Calculated properties

formula & symmetry & case & method & remark & result & experiment \\
\hline
Bi5O7(NO3) & P21/c & Bi vacancy, site 4e at 0.3 0.56 0.41 & HSE06 & - & (1+/2+) level relative to the valence band maximum 0.80 eV; (1+/2+) level's depth below the conduction band minimum 3.11 eV; (0/1+) level relative to the valence band maximum 1.30 eV; (0/1+) level's depth below the conduction band minimum 2.61 eV; (1−/0) level relative to the valence band maximum 1.79 eV; (1−/0) level's depth below the conduction band minimum 2.12 eV & - \\
K₃VMo₃O₁₃·2H₂O & C2/m & - & r2SCAN & - & Pugh's ratio B/G 1.97; vl 3.89 km s⁻¹; shear wave velocity 2.14 km s⁻¹; mean sound velocity vm 2.39 km s⁻¹; Debye temp. 301 K; minimum lattice thermal conductivity 0.82 W/(m K) & - \\
NbGe & Cmcm & - & r2SCAN & - & ρλ product along the least favorable axis 46.9 ×10⁻¹⁶ Ω m² & - \\
SrAg2Te2 & I4/mmm & - & HSE06 & - & aggregate shear-wave velocity VS 1.362 km s⁻¹; ΘD (elastic) 150.6 K & - \\
Tb2CuGe4O12 & P-1 & - & r2SCAN & without LO-TO splitting & highest-frequency Γ mode without LO–TO splitting 882 cm⁻¹ & - \\
Cd₂GaSbO₆ & R3 & - & HSE06 & - & calculated minimum direct energy gap 2.74 eV; calculated fundamental gap including spin–orbit effects 2.73 eV; calculated direct gap Eg,dir with spin-orbit coupling included 2.73 eV & - \\
Rb₂CuMnI₆ & Cm & - & r²SCAN+U+rVV10 & - & spin polarization of the current 100 % & - \\
NbCu2 & I4/mmm & on the lattice of NbPt2 & HSEsol & - & lowest optical-branch frequency at the BZ center (negative for an imaginary mode) 141.1 cm⁻¹ & - \\
WMo₃Te₂Se₆ & P6̄m2 & - & r²SCAN+rVV10 & - & formation energy -0.6 eV atom⁻¹ & - \\
C₁₂H₁₂Br₃N₂Sb & P1̄ & (001) surface plane, Br-terminated, with 2 H beneath & r²SCAN+rVV10 & - & surface formation energy 0.1 J m-2 & - \\
theta-Al₂O₃ & - & Ga-N pair (Ga(Al)–N(O)) & PBE0 & - & Eb for Ga(Al)× + N(O)••• → (Ga(Al)–N(O))••• (> 0 is attractive) -0.64 eV; Eb for Ga(Al)× + N(O)• → (Ga(Al)–N(O))• (> 0 is attractive) 0.29 eV; Eb for Ga(Al)× + N(O)× → (Ga(Al)–N(O))× (> 0 is attractive) 0.26 eV; Eb for Ga(Al)× + N(O)′ → (Ga(Al)–N(O))′ (> 0 is attractive) 0.31 eV & - \\
Zr₃Rh₃Al₂Ga & Amm2 & - & PBEsol & - & mean density of states in a window of roughly ±0.2 eV centred on EF 0.646 states/eV per atom & - \\
RbMgAsI₆ & P312 & H interstitial (Hᵢ), under the most favorable growth conditions for the defect & r²SCAN+rVV10 with HSE06 band edges & - & formation energy in the +1 charge state with the Fermi level at the valence band maximum 0.13 eV; formation energy in the 0 charge state with the Fermi level at the valence band maximum 1.31 eV; formation energy in the -1 charge state with the Fermi level at the valence band maximum 2.77 eV & - \\
Sr₂Au₄Ga₃Al & P4̄m2 & - & r2SCAN & - & wavelength of the dip in R(λ) 720 nm; R_min at the reflectivity dip 63 % & - \\
AuCdI₃ & C2/m & - & HSE06+D3(BJ) & - & lowest optical-branch frequency at the BZ center (negative for an imaginary mode) 14.76 cm⁻¹ & - \\
Y5PTe5 & C2/m & - & r²SCAN+rVV10 & - & free-carrier plasma frequency 3.22 eV; Fermi velocity vF (rms) 5.93 ×10⁵ m/s; ρ·λ 29.0 ×10⁻¹⁶ Ω m²; lowest Drude plasma frequency 2.80 eV; largest intraband plasma frequency 3.65 eV; product of resistivity and electron mean free path along the most favourable axis 24.5 ×10⁻¹⁶ Ω m² & - \\
Ta₄FeAs & P4/mcc & - & r2SCAN & - & Ta-5d N(EF) per eV per Ta atom 0.64; Fe-3d N(EF) per eV per Fe atom 0.83; As-4s N(EF) per eV per As atom 0.020; As-4p N(EF) per eV per As atom 0.043 & - \\
GaAlNP & P3m1 & uniaxially strained by -2.25% along [112̄0] & SOGGA11 & - & E_strained − E_unstrained 3.927 meV atom⁻¹; axial stress under uniaxial loading (tensile positive) -3.380 GPa & - \\
Gd2Co2Hg & Cmmm & - & r2SCAN & - & free-carrier plasma frequency 3.99 eV; Fermi velocity vF (rms) 4.25 ×10⁵ m/s; ρ·λ 15.4 ×10⁻¹⁶ Ω m²; lowest Drude plasma frequency 3.44 eV; largest intraband plasma frequency 4.55 eV; product of resistivity and electron mean free path along the most favourable axis 12.3 ×10⁻¹⁶ Ω m² & - \\
YbPt₂Si & Pnma & - & r2SCAN & - & volume per atom 17 A^3/atom & volume 16.80 Å³/atom (298 K, diffraction) \\
Mg3Au2Bi & P4/mmm & - & r2SCAN & - & free-carrier plasma frequency 7.69 eV; Fermi velocity vF (rms) 12.6 ×10⁵ m/s; ρ·λ 10.8 ×10⁻¹⁶ Ω m²; lowest Drude plasma frequency 6.25 eV; largest intraband plasma frequency 8.32 eV; product of resistivity and electron mean free path along the most favourable axis 9.60 ×10⁻¹⁶ Ω m² & - \\
AgCuAuInBi₂ & Pm & SL with (m, n) = (2, 2) & r2SCAN & - & ρ_calc 10.48 g cm⁻³; nearest-neighbor distance averaged over all atoms 2.794 Å; length of lattice vector a 6.588 Å; lattice constant b 4.633 Å; unit cell dimension c 9.358 Å; conventional unit-cell parameter β 90.37 ° & - \\
Nb₂V₃Ga & R3̄m & - & r2SCAN & - & number of 4d electrons per niobium atom in filled states 4.3; occupied Nb 4d band centre relative to EF -1.61 eV; number of 3d electrons per vanadium atom in filled states 4.0; occupied V 3d band centre relative to EF -1.41 eV; number of 4s electrons per gallium atom in filled states 1.1; occupied Ga 4s band centre relative to EF -7.27 eV & - \\
Mg2Cd4S3Se3 & P2/m & - & r2SCAN & - & length of lattice vector a 6.745 Å; lattice constant b 3.892 Å; unit cell dimension c 9.537 Å; ρ_calc 5.513 g cm⁻³; nearest-neighbor distance averaged over all atoms 2.733 Å; conventional unit-cell parameter β 90.08 ° & - \\
Rb2BaPt2(CN)8 & P4/mmm & - & r2SCAN & - & volume per atom 20 A^3/atom & volume 20.13 Å³/atom (298 K, diffraction) \\
amorphous Ta₀.₆Al₀.₄O₂.₁ on a SiGe substrate & - & - & dielectric-dependent PBE0 & a learned potential made the glass; this method failed its lab check & calculated band gap of the dielectric 6.367 eV & - \\
ordered InTe₀.₅Se₀.₅ & P6̄m2 & - & r²SCAN+rVV10 & - & maximum directional lattice thermal conductivity at 300 K from the Boltzmann transport equation with r2SCAN 7.70 W/(m K) & - \\
K₂BaZn₂Se₄ & C2/m & - & r²SCAN+rVV10 & - & energy above the convex hull 49 meV atom⁻¹; cohesive energy per atom 3.38 eV atom⁻¹; ρ_calc 4.02 g cm⁻³ & - \\
HfPtSi & Pnma & - & r2SCAN & - & magnetization M 0.0 μ_B/atom & - \\
NdIr₂B₂ & Fddd & - & r2SCAN & - & bare Drude plasma energy 3.96 eV; smallest principal value of unscreened ħω_p 3.23 eV; lowest plasmon frequency 12.56 eV; total solar absorptance of an opaque surface 52 %; daylight transmittance of a 10 nm film 35 %; spectral width of the hyperbolic regime 0.00 eV & - \\
Y₄RuZn₃ & Pmmm & - & r2SCAN & - & wavelength of the dip in R(λ) 740 nm; R_min at the reflectivity dip 43 % & - \\
BaSr2Bi2 & P-3m1 & holes & HSE06 + spin-orbit coupling & - & largest ratio of power factor to scattering time at 600 K 12 ×10¹⁰ W/(m K² s); largest ratio of power factor to scattering time at 900 K 19 ×10¹⁰ W/(m K² s) & - \\